Calculated properties

Task: estimate the HSE06 with r²SCAN's spin-orbit shift result for MgCl2 on PtTe2.
Answer: computed band gap of PtTe2 0.646 eV and computed band gap of MgCl2 7.44 eV

Task: estimate the r²SCAN with spin–orbit coupling result for Ga2Pt2NiMnTi2 [#115].
Answer: spin part of the magnetisation 0.07 T

Task: estimate the DFT-r2SCAN result for AgRhCa [#74].
Answer: elastic tensor component C11 165 GPa, elastic tensor component C12 63.2 GPa, elastic tensor component C13 79.9 GPa, elastic tensor component C22 133 GPa, elastic tensor component C23 83.0 GPa and elastic tensor component C33 130 GPa

Task: estimate the r²SCAN+rVV10 result for Fm-3m Ag(110) on Cc Cu2GeSe3(010) (remark: this method failed a lab check: work of separation).
Answer: work per unit area to separate the interface into two free surfaces 1.19 J/m²

Task: estimate the HISS result for NiAs-type niobium monosulfide (+1% uniaxial strain along [1-100]).
Answer: density of states within about 0.2 eV of the Fermi energy 0.480 states/eV per atom, mean Fermi speed 7.519 10⁵ m/s, strain energy E_s 1.033 meV atom⁻¹ and uniaxial tensile stress (negative in compression) 2.221 GPa

Task: estimate the DFT-r2SCAN result for Os7Sc4Ge6 [#229].
Answer: interband imaginary permittivity ε″ at 0.5 eV 34, interband imaginary permittivity ε″ at 0.75 eV 30, interband imaginary permittivity ε″ at 1 eV 25, interband imaginary permittivity ε″ at 1.25 eV 18, interband imaginary permittivity ε″ at 1.5 eV 19 and interband imaginary permittivity ε″ at 2 eV 19

Q: What does r²SCAN+rVV10 shifted to the HSE06 gap give for HgCsBr2F [#11]?
A: The refractive index n for 589 nm light polarised at 37° to the c axis is 1.84, the index of refraction at 51° to the a-axis for a wavelength of 589 nm is 1.98 and the refractive index at 589 nm for light polarized along b is 1.98.

Q: What does DFT-r2SCAN give for GaRh4Cr3 [#139]?
A: The net spin moment is 0.00 μB per atom.

Task: estimate the r²SCAN+D4 result for CoLaGe3 [#107].
Answer: V/N 18.4 Å3/atom
In experiments on it, the volume is 18.67 Å³/atom (diffraction).

Task: estimate the DFT-r2SCAN result for CaSeO3 [Pnma].
Answer: ΔE(VB1–VB2) 0.00 eV

Task: estimate the PET-OMAD-S (machine-learned potential) result for YLaTe2N6 [#38].
Answer: min. optical phonon freq. at Γ (imag. as negative) 31.98 cm^-1

Q: What does r²SCAN+rVV10 give for K2HgPt(CN)6·2H2O [#14]?
A: The formation energy from the elements is -0.29 eV/atom.